Calculated properties

NaTaO3 (space group Cmcm) | r²SCAN+rVV10 | calculated band gap Eg: 3.63 eV; vs observed: NaTaO3 (orthorhombic perovskite, Pnma): band gap 4.0 eV
TaWMoRu (space group F-43m) | r2SCAN | C44: 117.4 GPa | free-carrier plasma energy averaged over all directions: 4.782 eV | orientation-averaged ρλ product: 10.11 10⁻¹⁶ Ω m² | Poisson's ratio (Voigt–Reuss–Hill average): 0.308 | longitudinal wave velocity of the polycrystalline aggregate: 5.495 km s⁻¹ | S-wave velocity of the polycrystalline material: 2.893 km s⁻¹
low-temperature orthorhombic lanthanum cuprate | PBE | cell volume per atom: 14.0 A^3/atom; vs observed: volume 13.63 Å³/atom (diffraction)
monoclinic In3P2As (space group Cc, #9) | GFN1-xTB (tight binding) (remark: without LO-TO splitting) | maximum zone-center phonon frequency (no LO-TO splitting): 342 cm⁻¹
orthorhombic GaW2VB4 (space group Pmmm, #47) | r2SCAN | ρ_calc: 11.17 g/cc | energy above the convex hull of competing phases: 132 meV/atom | energy of cohesion: 6.37 eV per atom | D(EF): 0.29 per eV per atom
MgMn2Ni3Si3 (space group Pnma), double counting: fixed, kelvin: 600 | PBEsol+DMFT at 600 K with a fixed double counting, paramagnetic | DMFT gap in the paramagnetic phase: 0.0 eV | largest dynamically screened local magnetic moment along a single axis in the paramagnetic phase (DMFT): 2.8 μ_B | highest DMFT-calculated instantaneous local moment along the quantization axis: 3.14 μ_B
trigonal Al2GaN3 (space group P-3m1, #164) | PBEsol | wavenumber of the lowest-lying optical phonon at the Brillouin zone centre (negative if imaginary): 168.2 cm⁻¹
Cu2GaAlSe4 (space group P-42c) | r2SCAN | magnetic moment per atom: 0.00 Bohr magnetons per atom